First-principles data

* Mg2Zn3SSe4 (R3m), +1.6% biaxial strain in the (10-10) plane, other dimensions held: HSE06 lowest optical phonon at the zone centre (negative if imaginary) 38.34 cm⁻¹
* yttrium thiophosphate (I4_1/acd), Ca substitutional on Y, site 8a at 0 0.25 0.38: r²SCAN with HSE06 band edges zero phonon line (electron capture at charge 0) 2.59 eV, relaxation energy (electron capture at charge 0) 0.75 eV, mean phonon energy (electron capture at charge 0) 36 meV, lower bound on the Huang Rhys factor (electron capture at charge 0) 20.5, classical barrier to nonradiative capture (electron capture at charge 0) 1.14 eV, emission peak if radiative (electron capture at charge 0) 1.84 eV
* Sc2BiSb (R-3m): r2SCAN theoretical band gap 0.00 eV
* CaNiLiGa (R3m), on the lattice of SrNiLiGa: rSCAN (remark: doubtful) mean Fermi velocity 4.483 10⁵ m/s
* Cs2TlGdF6 (Fm-3m): r2SCAN site moments (Gd) 6.83 μB
* RbCdRuBr6 (C2): r²SCAN+rVV10 mean Bader basin volume (Rb) 28.8 Å³, mean Bader basin volume (Cd) 17.5 Å³, mean Bader basin volume (Ru) 14.8 Å³, mean Bader basin volume (Br) 36.6 Å³
* BaCu2F8 (P-1): r2SCAN theoretical least direct gap 1.05 eV
* Hf3O3N2 (Cm): r²SCAN shifted to the HSE06 gap refractive index at 589 nm (at 42° from c) 2.22, refractive index at 589 nm (along b) 2.26, refractive index at 589 nm (at 42° from a) 2.27
* CuSbTe2 (Pnma), at 300 K: r²SCAN+rVV10 cubic forces at classical thermal displacements percent of harmonic 23, four phonon percent of heat carrying phonons scattering 14, tunnelling percent of conductivity 7
* Sr5Ca3Si4 (Pm): HSE06 + spin-orbit coupling undoped conductivity over relaxation time (600 K) 0.0021 ×10¹⁸ per Ω m s, undoped conductivity over relaxation time (900 K) 0.055 ×10¹⁸ per Ω m s
* La2ZnO4 (C2/m), hole carriers: r²SCAN + spin-orbit coupling highest power factor over relaxation time (300 K) 13 ×10¹⁰ W/(m K² s)
* SrCuTeO5 (C2/c): r2SCAN density 5.70 g/cm³
* CaMo2O6 (Pnma), no spin: r2SCAN density 4.94 g/cm³, cohesive energy 5.82 eV/atom, states at Fermi level 0.373 per eV per atom
* Al8Si (I4/mmm): r2SCAN reflectance (450 nm) 90 %, reflectance (550 nm) 88 %, reflectance (633 nm) 86 %, reflectance (650 nm) 85 %
* wurtzite CdSe (P63mc), +1% biaxial strain in the (10-10) plane: vdW-DF volume 31.2 Å³/atom [experiment: unstrained CdSe (P63mc): volume = 28.05 Å³/atom (diffraction)]
* zinc hexafluorotitanate (Fm-3m), at 16 GPa: HSE06 theoretical band gap 6.49 eV
* Ce2PdS4 (Fdd2): r2SCAN elastic constant (C11) 108 GPa, elastic constant (C12) 53.2 GPa, elastic constant (C13) 44.7 GPa, elastic constant (C22) 132 GPa, elastic constant (C23) 46.9 GPa, elastic constant (C33) 107 GPa
* AgMgPO4 (I-4), at 300 K: r2SCAN frequency below which heat is carried in 100 nm grains (50%) 46 cm-1, frequency below which heat is carried in 100 nm grains (90%) 268 cm-1
* cubic BaZrO3 (Pm-3m): WC volume 14.7 Å³/atom [experiment: volume = 14.73 Å³/atom (diffraction)]
* HgZnTe2 (Pmc2_1): r²SCAN and r²SCAN+rVV10 static dielectric constant 14.5
* RbZnInBr4 (P2_1/m): r²SCAN+rVV10 field gradient Vzz (Rb) -2.72 ×10²¹ V/m², field gradient's asymmetry (Rb) 0.39, quadrupole coupling size (Rb) 8.78 MHz, highest NQR line (Rb) 4.50 MHz, field gradient Vzz (Zn) -1.06 ×10²¹ V/m², field gradient's asymmetry (Zn) 0.99
* BaAs2 (Pc), P substitutional on As, site 2a at 0.11 0.49 0.24, in the growth that favours it most: r²SCAN+rVV10 with HSE06 band edges formation energy with Fermi level at valence band top (charge 0) 0.07 eV
* SrLa2Se2F4 (I4/mmm), on the lattice of SrLa2S2F4: r2SCAN (remark: without LO-TO splitting) highest zone-center phonon 399 cm-1
* BaRh2Al3 (Cmcm): r2SCAN nearest neighbours (Rh–Al) 2.50 Å, nearest neighbours (Ba–Al) 3.31 Å